Formula	Symmetry	Case	Theory	Remark	Result	lab value
graphite (C)	P6$_3$/mmc	2D sheet, 1 layer	rev-vdW-DF2	-	cleavage energy E$_{cl}$ 0.4 J m-2	-
Ba2PtGa	R3m	-	r²SCAN	-	mass per unit volume 5.79 g/cm3; energy relative to the most stable decomposition products 25 meV atom⁻¹; atomisation energy per atom 3.86 eV atom⁻¹; N(E$_F$) 0.81 per eV per atom	-
CsInSnTe$_4$	Ama2	temperature: 300	Boltzmann equation in PET-MAD, on a structure that the potential relaxed and DFT didn't	-	orientationally averaged κ$_{ph}$ at T = 300 K from the BTE with MLIP force constants 0.64 W m-1 K-1; maximum directional lattice thermal conductivity κ$_{lat}$ at T = 300 K (BTE with MLIP force constants) 1.26 W m-1 K-1; LTC in the most thermally resistive direction at 300 K from the phonon Boltzmann equation with MLIP force constants 0.28 W m-1 K-1; κ$_L$,max/κ$_L$,min at 300 K (MLIP, BTE) 4.45; MLIP-BTE average κ$_{lat}$ at 300 K with no isotope scattering 0.64 W m-1 K-1; average phonon linewidth-to-frequency ratio at 300 K from the Boltzmann transport equation with a machine-learned interatomic potential 3.2 %	-
Na2CrO2	P21/m	-	r²SCAN	-	maximum local magnetic moment 2.61 Bohr magnetons; saturation magnetisation μ_0M_s 0.07 T; magnitude of the spin polarisation P at the Fermi energy 52 %; E(lowest non-FM order) − E(FM) -33 meV per magnetic atom	-
Sc2AlC2	I4/mmm	-	PBE	-	electronic density of states near the Fermi level (within about 0.2 eV) 0.525 states/eV per atom	-
Tl$_2$(C$_3$H$_6$)(B$_{12}$H$_{12}$)	P1	-	r²SCAN+rVV10	-	mass per unit volume 3.03 g/cm3; energy relative to the most stable decomposition products 45 meV atom⁻¹; atomisation energy per atom 4.33 eV atom⁻¹	-
Na-doped SnS (10^18.4 cm⁻³) grown at 700 °C with an anion share of 1	-	-	VASP (PBEsol with hybrid band edges)	-	log10 of the hole concentration in cm⁻³ 19.88; log₁₀ of the concentration of compensating charges in cm⁻³ 14.65; dopant supersaturation -0.618 eV	-
YP	Fm$\bar{3}$m	-	r²SCAN	doubtful	electron-phonon interaction constant lambda 0.087; electron mean free path at 300 K 33.05 nm	-
GdCoZnGa3	Cmcm	-	r²SCAN+rVV10	-	mean atomic volume 16 Å³/atom	-
BaZnS$_2$	Pnma	-	r²SCAN	-	mass per unit volume 4.46 g/cm3; energy relative to the most stable decomposition products 28 meV atom⁻¹; atomisation energy per atom 4.04 eV atom⁻¹	-
HgGaIO$_6$	P312	-	r²SCAN+rVV10	-	calculated energy band gap 0.9 eV	-
NbTi$_3$N$_4$	Cmmm	on the lattice of HfTi3N4	r²SCAN	-	electronic density of states near the Fermi level (within about 0.2 eV) 0.438 states/eV per atom	-
ordered Cs$_{1.25}$Rb$_{0.75}$CaCl$_4$	Pmc2$_1$	no spin	r²SCAN+rVV10	-	mass per unit volume 2.85 g/cm3; atomisation energy per atom 3.84 eV atom⁻¹	-
RbMnH$_3$	P6$_3$/mmc	-	r²SCAN	-	mass per unit volume 2.91 g/cm3; atomisation energy per atom 2.37 eV atom⁻¹	-
LiLuHg$_2$	Fm$\bar{3}$m	-	r²SCAN	-	mean atomic volume 21 Å³/atom	-
B$_2$NP	P$\bar{4}$m2	+4.5% uniaxial strain along [001]	optB88-vdW	-	strain energy E$_s$ 24.75 meV atom⁻¹; uniaxial stress (tension positive) 19.76 GPa	-
O3-NaVO$_2$	-	-	r²SCAN+rVV10	-	mass per unit volume 4.32 g/cm3; energy relative to the most stable decomposition products -61 meV atom⁻¹; atomisation energy per atom 5.39 eV atom⁻¹	-
LiHgI	Cmcm	-	r²SCAN+rVV10	-	mean atomic volume 28 Å³/atom	-
wurtz-kesterite Li$_2$ZnSnSe$_4$	-	-	r²SCAN+rVV10	-	mass per unit volume 4.36 g/cm3; energy relative to the most stable decomposition products -15 meV atom⁻¹; atomisation energy per atom 3.33 eV atom⁻¹	density = 4.362 g/cm³ (monoclinic, calculated from X-ray cell)
xenotime-type LuPO$_4$	-	-	LDA	-	hole eff. mass (directional harmonic avg.) 2.926 m_0	-
hexagonal GaTe	-	Ge substituting for Ga, 1 in 16	LDA	doubtful: it includes the strain energy of another functional's geometry	ΔE$_{sub}$ 1.1 eV	-
HfPdAs	P$\bar{6}$2m	-	r²SCAN with the coupling to phonons	-	linear specific heat coefficient at the r2SCAN level 6.33 mJ/(mol K²)	-
PuPtAs	P6$_3$/mmc	-	r²SCAN	-	mean atomic volume 21 Å³/atom	-
TiN	-	-	PBEsol	-	mass per unit volume 5.532 g/cm3; mean nearest-neighbour distance 2.102 angstrom; a 4.204 angstrom; average distance d$_{avg}$ from Ti to the 6 nearest atoms 2.102 angstrom	density = 5.43 g/cm³ (face-centred cubic), a = 4.24 Å (rock salt, 300 K)
Hf$_2$Mn$_3$Fe	P6$_3$/mmc	-	r²SCAN	-	maximum local magnetic moment 2.94 Bohr magnetons; saturation magnetisation μ_0M_s 0.53 T; magnitude of the spin polarisation P at the Fermi energy 1 %; E(lowest non-FM order) − E(FM) -84.4 meV per magnetic atom	-
LuAuGe	P6$_3$mc	-	RPBE	-	mean atomic volume 21 Å³/atom	volume = 19.68 Å³/atom (diffraction)
NaLi$_2$S	P$\bar{3}$m1	-	r²SCAN	-	mean atomic volume 22 Å³/atom	-
rock-salt CaS	Fm-3m	-	GW (G₀W₀@PBE)	-	calculated energy band gap 4.1 eV	band gap = 4.4 eV
HfSiC$_2$	R3m	-0.5% biaxial strain in the (0001) plane	LDA	-	strain energy E$_s$ 0.726 meV atom⁻¹; average in-plane stress (tensile positive) -1.790 GPa	-
BaVO3	Cmc21	-	r²SCAN+U+rVV10	-	mass per unit volume 4.56 g/cm3; energy relative to the most stable decomposition products 88 meV atom⁻¹	-
Na$_2$H$_2$S$_3$O$_{10}$F$_2$	P2/c	-	r²SCAN+rVV10	-	mean atomic volume 13 Å³/atom	-
EuMgHF$_3$	Cmc2$_1$	-	r²SCAN	-	magnetic moment 1.2 μ_B/atom	-